Q: What does r2SCAN+rVV10 give for CaSn2Te4 (Cmcm)?
A: The DOS at the Fermi level (SOC included) is 0.06 per eV per atom.

Q: What does r2SCAN+rVV10 give for MoSeS (P-3m1)?
A: The average Bader charge of Mo is 1.19 e, the average Bader charge of Se is -0.52 e and the average Bader charge of S is -0.67 e.

Task: estimate the r2SCAN+rVV10 result for orthorhombic silver indium uranium telluride AgInUTe₃ (Cmcm).
Answer: minimum Ag–Te interatomic distance 2.77 Å, minimum U–Te interatomic distance 3.08 Å and minimum In–Te interatomic distance 3.41 Å

Q: What does HSE06 hybrid DFT give for C_Al-La_Al in sapphire (Al₂O₃) (remark: C_Al–La_Al(-3) has rearranged away from the named sites; C_Al–La_Al(-4) has rearranged away from the named sites; the host may rearrange around C_Al–La_Al(-4); C_Al–La_Al(-4) may not be converged)?
A: The (−3/−4) defect level above the top of the valence band is 6.49 eV and the (−3/−4) defect level below the bottom of the conduction band is 1.62 eV.

Task: estimate the r2SCAN+rVV10 result for monoclinic calcium tin iodide CaSnI₄ (C2/m).
Answer: bulk modulus B0 14 GPa

Q: What does r2SCAN+D3(BJ) give for trigonal Al₃Ga₃TeSe₂S₃ (P31m) (-2% biaxial strain in the (0001) plane) (remark: without LO-TO splitting)?
A: The highest Γ-point phonon frequency is 443 cm⁻¹.

Q: What does Boltzmann equation in r2SCAN give for Lu2WO6 (P2/c)?
A: The ratio of coherence conductivity κc to total lattice thermal conductivity κL at room temperature (BTE with the r2SCAN functional) is 9.65 %, the ratio of κL in the most conductive direction to that in the least conductive at room temperature (Boltzmann transport, r²SCAN) is 1.30, the smallest eigenvalue of the κL tensor at room temperature (r2SCAN-BTE) is 4.38 W/mK, the average relative linewidth ⟨Γ/ω⟩ at room temperature from the r2SCAN phonon Boltzmann equation is 1.95 % and the direction-averaged lattice contribution to the thermal conductivity at room temperature from Boltzmann transport theory at the r2SCAN level is 5.10 W/mK.

Task: estimate the r2SCAN meta-GGA result for the (010) surface plane of orthorhombic Ta₃Nb₂Fe intermetallic (Cmmm) (13.5 Å film).
Answer: γ_surf 2.48 J m-2

Task: estimate the r2SCAN meta-GGA result for orthorhombic AlGa₂BP₄ (Amm2) (-1.5% uniaxial strain along [010]).
Answer: average volume per atom 17.9 Å3/atom

Task: estimate the HSE06 hybrid DFT result for rhombohedral lithium strontium lead bromide Li₂SrPbBr₆ (R3).
Answer: calculated lowest direct bandgap 4.52 eV, calculated SOC-corrected band gap 3.77 eV and calculated smallest direct gap including spin–orbit coupling (SOC) 3.95 eV

Q: What does r2SCAN+U give for tetragonal manganese gallium niobium oxide MnGaNbO₆ (P4₂nm)?
A: The splitting between the top valence band and the next same-spin band is 0.35 eV.

Q: What does r2SCAN meta-GGA give for pyrite-type ZnF₂?
A: The average volume per atom is 10.5 Å3/atom.
As measured, ZnF2 (P42/mnm) has a volume of 11.56 Å³/atom (293 K, diffraction).